DFT results

Be$_3$AsP in No. 9 by r2SCAN+rVV10 → mass density 3.19 g/cm3, E$_{hull}$ (compound itself excluded from the hull) -2 meV per atom, cohesive energy of the solid 3.91 eV/atom
Pb(OH)$_4$ in No. 9 by r2SCAN+rVV10 → E$_f$ -1.00 eV/atom
demicheleite-(Cl) (BiSCl), compare: mixture by RPBE → V$_{RPBE}$ 38.04 Å3/atom, RPBE enthalpy of formation ΔH$_f$ at 0 K -0.641 eV/atom; vs observed: volume = 25.79 Å³/atom (diffraction), formation enthalpy = -207.5 kJ/mol (powder, 298 K, decomposition pressure measurements)
Sr$_2$CrMoO$_5$ in No. 107 by r²SCAN → magnetic moment per atom 0.00 μ_B/atom